r²SCAN run on Al2Zn4Ca3 [C2/m] (remark: metallic, and in good metals electrons carry most of the heat) finished: Pugh's ratio B/G = 1.76, longitudinal speed of sound = 4.81 km/s, transverse sound velocity = 2.73 km/s, vm = 3.04 km/s, Debye temperature = 324 K, lower limit of lattice thermal conductivity = 0.73 W/(m·K)
r²SCAN run on TiNiAuAl [F-43m] (remark: metallic, and in good metals electrons carry most of the heat) finished: Pugh's ratio B/G = 5.87, longitudinal speed of sound = 4.64 km/s, transverse sound velocity = 1.73 km/s, vm = 1.96 km/s, Debye temperature = 239 K, lower limit of lattice thermal conductivity = 0.76 W/(m·K)
r²SCAN run on Y2Sr2Ge2O [I4/mmm] (remark: metallic, and in good metals electrons carry most of the heat) finished: Pugh's ratio B/G = 1.36, longitudinal speed of sound = 4.98 km/s, transverse sound velocity = 3.04 km/s, vm = 3.35 km/s, Debye temperature = 339 K, lower limit of lattice thermal conductivity = 0.71 W/(m·K)
r²SCAN run on Sc3YC2S2 [P3m1] finished: Pugh's ratio B/G = 1.41, longitudinal speed of sound = 7.88 km/s, transverse sound velocity = 4.76 km/s, vm = 5.26 km/s, Debye temperature = 617 K, lower limit of lattice thermal conductivity = 1.5 W/(m·K)
r²SCAN+rVV10 run on Lu2Cs3Cl9 [R-3c] finished: Pugh's ratio B/G = 1.86, longitudinal speed of sound = 2.74 km/s, transverse sound velocity = 1.53 km/s, vm = 1.70 km/s, Debye temperature = 163 K, lower limit of lattice thermal conductivity = 0.33 W/(m·K)
r²SCAN+rVV10 run on C4H9Br2NO2Pb2 [P-1] finished: Pugh's ratio B/G = 2.61, longitudinal speed of sound = 2.42 km/s, transverse sound velocity = 1.22 km/s, vm = 1.37 km/s, Debye temperature = 174 K, lower limit of lattice thermal conductivity = 0.49 W/(m·K)
r²SCAN+rVV10 run on Bi2Te3-type indium sesquitelluride [R-3m] (remark: metallic, and in good metals electrons carry most of the heat) finished: Pugh's ratio B/G = 2.08, longitudinal speed of sound = 2.94 km/s, transverse sound velocity = 1.59 km/s, vm = 1.78 km/s, Debye temperature = 169 K, lower limit of lattice thermal conductivity = 0.35 W/(m·K); vs measured: In2Te3 (F-43m): longitudinal speed of sound = 2.56 km/s, Debye temperature = 159 K (from elastic constants, from sound velocity)
r²SCAN run on Cu4O10Se3 [P-1] finished: Pugh's ratio B/G = 1.95, longitudinal speed of sound = 3.71 km/s, transverse sound velocity = 2.05 km/s, vm = 2.28 km/s, Debye temperature = 280 K, lower limit of lattice thermal conductivity = 0.74 W/(m·K)
r²SCAN+rVV10 run on C8H12CdN10O2 [Cc] finished: Pugh's ratio B/G = 2.62, longitudinal speed of sound = 3.72 km/s, transverse sound velocity = 1.87 km/s, vm = 2.10 km/s, Debye temperature = 290 K, lower limit of lattice thermal conductivity = 0.89 W/(m·K)
r²SCAN run on Ti2CaO5 [Cmcm] finished: Pugh's ratio B/G = 2.79, longitudinal speed of sound = 7.85 km/s, transverse sound velocity = 3.87 km/s, vm = 4.34 km/s, Debye temperature = 556 K, lower limit of lattice thermal conductivity = 1.6 W/(m·K)
r²SCAN run on SnAu5Mg6 [Immm] (remark: metallic, and in good metals electrons carry most of the heat) finished: Pugh's ratio B/G = 2.96, longitudinal speed of sound = 3.57 km/s, transverse sound velocity = 1.72 km/s, vm = 1.94 km/s, Debye temperature = 219 K, lower limit of lattice thermal conductivity = 0.56 W/(m·K)
r²SCAN run on AlGaAuNb [Pmmm] (remark: metallic, and in good metals electrons carry most of the heat) finished: Pugh's ratio B/G = 2.28, longitudinal speed of sound = 4.96 km/s, transverse sound velocity = 2.61 km/s, vm = 2.92 km/s, Debye temperature = 344 K, lower limit of lattice thermal conductivity = 0.89 W/(m·K)
r²SCAN run on TbBi2O4Br [P4/mmm] finished: Pugh's ratio B/G = 1.79, longitudinal speed of sound = 3.90 km/s, transverse sound velocity = 2.21 km/s, vm = 2.45 km/s, Debye temperature = 281 K, lower limit of lattice thermal conductivity = 0.69 W/(m·K)
r²SCAN run on AlZn7Ba2 [P-4m2] (remark: metallic, and in good metals electrons carry most of the heat) finished: Pugh's ratio B/G = 3.43, longitudinal speed of sound = 3.30 km/s, transverse sound velocity = 1.51 km/s, vm = 1.70 km/s, Debye temperature = 181 K, lower limit of lattice thermal conductivity = 0.45 W/(m·K)
r²SCAN run on BiMg5La6 [Cmmm] (remark: metallic, and in good metals electrons carry most of the heat) finished: Pugh's ratio B/G = 1.90, longitudinal speed of sound = 3.54 km/s, transverse sound velocity = 1.97 km/s, vm = 2.20 km/s, Debye temperature = 207 K, lower limit of lattice thermal conductivity = 0.42 W/(m·K)
r²SCAN run on magnesium molybdate [P2/c] finished: Pugh's ratio B/G = 3.40, longitudinal speed of sound = 6.58 km/s, transverse sound velocity = 3.03 km/s, vm = 3.41 km/s, Debye temperature = 441 K, lower limit of lattice thermal conductivity = 1.3 W/(m·K)
r²SCAN run on AlGaPt2Fe2Ti2 [P-4m2] (remark: metallic, and in good metals electrons carry most of the heat) finished: Pugh's ratio B/G = 2.29, longitudinal speed of sound = 5.20 km/s, transverse sound velocity = 2.73 km/s, vm = 3.05 km/s, Debye temperature = 377 K, lower limit of lattice thermal conductivity = 1.0 W/(m·K)
r²SCAN run on InNb2B [P63/mmc] (remark: metallic, and in good metals electrons carry most of the heat) finished: Pugh's ratio B/G = 1.65, longitudinal speed of sound = 5.94 km/s, transverse sound velocity = 3.44 km/s, vm = 3.82 km/s, Debye temperature = 446 K, lower limit of lattice thermal conductivity = 1.1 W/(m·K)
r²SCAN run on AuAgBa [P-6m2] (remark: metallic, and in good metals electrons carry most of the heat) finished: Pugh's ratio B/G = 2.50, longitudinal speed of sound = 2.84 km/s, transverse sound velocity = 1.45 km/s, vm = 1.62 km/s, Debye temperature = 157 K, lower limit of lattice thermal conductivity = 0.34 W/(m·K)
r²SCAN run on PtMg5 [P-62m] (remark: metallic, and in good metals electrons carry most of the heat) finished: Pugh's ratio B/G = 2.43, longitudinal speed of sound = 4.61 km/s, transverse sound velocity = 2.38 km/s, vm = 2.66 km/s, Debye temperature = 298 K, lower limit of lattice thermal conductivity = 0.74 W/(m·K)
r²SCAN run on monoclinic silicon diphosphate finished: Pugh's ratio B/G = 1.10, longitudinal speed of sound = 7.92 km/s, transverse sound velocity = 5.08 km/s, vm = 5.58 km/s, Debye temperature = 745 K, lower limit of lattice thermal conductivity = 2.0 W/(m·K)
r²SCAN run on Pt2K3O4 [Cmcm] finished: Pugh's ratio B/G = 2.44, longitudinal speed of sound = 3.40 km/s, transverse sound velocity = 1.75 km/s, vm = 1.96 km/s, Debye temperature = 222 K, lower limit of lattice thermal conductivity = 0.56 W/(m·K)
r²SCAN run on SnNbSe2 [P63/mmc] (remark: metallic, and in good metals electrons carry most of the heat) finished: Pugh's ratio B/G = 2.36, longitudinal speed of sound = 3.99 km/s, transverse sound velocity = 2.07 km/s, vm = 2.32 km/s, Debye temperature = 241 K, lower limit of lattice thermal conductivity = 0.55 W/(m·K)
r²SCAN+rVV10 run on SnZn2Se4 [I-4] finished: Pugh's ratio B/G = 1.79, longitudinal speed of sound = 3.75 km/s, transverse sound velocity = 2.12 km/s, vm = 2.36 km/s, Debye temperature = 240 K, lower limit of lattice thermal conductivity = 0.52 W/(m·K)
r²SCAN run on ZnSc4GeC2 [P-6m2] (remark: metallic, and in good metals electrons carry most of the heat) finished: Pugh's ratio B/G = 1.59, longitudinal speed of sound = 6.40 km/s, transverse sound velocity = 3.74 km/s, vm = 4.15 km/s, Debye temperature = 482 K, lower limit of lattice thermal conductivity = 1.2 W/(m·K)
r²SCAN+U run on manganese orthoarsenate [P21/c] finished: Pugh's ratio B/G = 2.51, longitudinal speed of sound = 5.32 km/s, transverse sound velocity = 2.71 km/s, vm = 3.04 km/s, Debye temperature = 384 K, lower limit of lattice thermal conductivity = 1.1 W/(m·K)
r²SCAN+rVV10 run on Y2IrTe [R3m] (remark: metallic, and in good metals electrons carry most of the heat) finished: Pugh's ratio B/G = 2.28, longitudinal speed of sound = 4.00 km/s, transverse sound velocity = 2.10 km/s, vm = 2.35 km/s, Debye temperature = 235 K, lower limit of lattice thermal conductivity = 0.52 W/(m·K)
r²SCAN run on RhNi8 [I4/mmm] (remark: metallic, and in good metals electrons carry most of the heat) finished: Pugh's ratio B/G = 2.05, longitudinal speed of sound = 6.17 km/s, transverse sound velocity = 3.36 km/s, vm = 3.74 km/s, Debye temperature = 502 K, lower limit of lattice thermal conductivity = 1.5 W/(m·K)
r²SCAN run on Ru5Sc6 [Immm] (remark: metallic, and in good metals electrons carry most of the heat) finished: Pugh's ratio B/G = 3.30, longitudinal speed of sound = 5.10 km/s, transverse sound velocity = 2.37 km/s, vm = 2.67 km/s, Debye temperature = 305 K, lower limit of lattice thermal conductivity = 0.81 W/(m·K)
r²SCAN run on IrBiCa2O6 [R-3] finished: Pugh's ratio B/G = 2.50, longitudinal speed of sound = 5.26 km/s, transverse sound velocity = 2.69 km/s, vm = 3.01 km/s, Debye temperature = 377 K, lower limit of lattice thermal conductivity = 1.0 W/(m·K)
r²SCAN+rVV10 run on Cs2Se5 [P212121] finished: Pugh's ratio B/G = 2.16, longitudinal speed of sound = 2.24 km/s, transverse sound velocity = 1.20 km/s, vm = 1.34 km/s, Debye temperature = 122 K, lower limit of lattice thermal conductivity = 0.24 W/(m·K)
r²SCAN run on AgTlS [Pnma] finished: Pugh's ratio B/G = 3.13, longitudinal speed of sound = 2.47 km/s, transverse sound velocity = 1.17 km/s, vm = 1.32 km/s, Debye temperature = 135 K, lower limit of lattice thermal conductivity = 0.32 W/(m·K)